Calculated properties

Zn6Se4TeS (C222, #21) by OFR2 => formation energy -0.72 eV/atom
GaInPSb (P2221, #17) by PET-OMAD-S (machine-learned potential) => formation energy -0.13 eV/atom
AgBCl4 (P-42c, #112) by r2SCAN+rVV10 => formation energy -0.95 eV/atom
TiTlAuAg2S4 (P-42m, #111) by PET-OMat-S (machine-learned potential) => formation energy -0.54 eV/atom
Ca2CuO2F2 (I4/mmm) by r2SCAN+rVV10 => formation energy -2.88 eV/atom
SmK3As2S8 (C2/c, #15) by DFT (PBEsol) => formation energy -0.92 eV/atom
CuNiNb6 (Pm-3, #200) by r2SCAN meta-GGA => formation energy 0.00 eV/atom
Bi2Pb3Te6 (R-3m, #166) by r2SCAN+rVV10 => formation energy -0.39 eV/atom
ZrNF (P21/m, #11) by r2SCAN meta-GGA => formation energy -2.83 eV/atom
Zr3Ge3Ta2C2 (Fmmm) by DFT (PBEsol) => formation energy 0.33 eV/atom
B11 AgTi by r2SCAN meta-GGA => formation energy -0.06 eV/atom [expt.: formation enthalpy -3.199 kJ/mol (powder, direct synthesis calorimetry)]
BiGd4SbO4 (Pmmn, #59), 2/2 SL by SOGGA (remark: doubtful: it includes the strain energy of another functional's geometry) => formation energy -2.71 eV/atom